Simulation summary

We ran r²SCAN on Fe11Co3Pt2 [Pm-3m] and found that its mean atomic volume is 12 Å3/atom.
When LiCuSbO4 [P2/m] is calculated with r²SCAN, the mean atomic volume is 12 Å3/atom.
When wurtzite LiF [P63mc] is calculated with r²SCAN, the mean atomic volume is 10 Å3/atom. When LiF (Fm-3m) is measured, the volume is 8.17 Å³/atom (diffraction).
We ran WC on delafossite CuInO2 [R-3m] and found that its mean atomic volume is 14 Å3/atom. Measurements on it find a volume of 13.60 Å³/atom (diffraction).
We ran r2SCAN+rVV10 on Y2GeN2 [P4/nmm] and found that its mean atomic volume is 15 Å3/atom.
We ran r2SCAN+U+rVV10 on Mn(BF4)F [Cmc21] and found that its mean atomic volume is 13 Å3/atom.
When Ti [Fm-3m] (at 12 GPa) is calculated with GGA-PBE, the mean atomic volume is 16 Å3/atom. When Ti (P63/mmc) at ambient pressure is measured, the volume is 17.66 Å³/atom (diffraction).
We ran GGA-PBE on TiTa3O6 [R-3] and found that its mean atomic volume is 13 Å3/atom.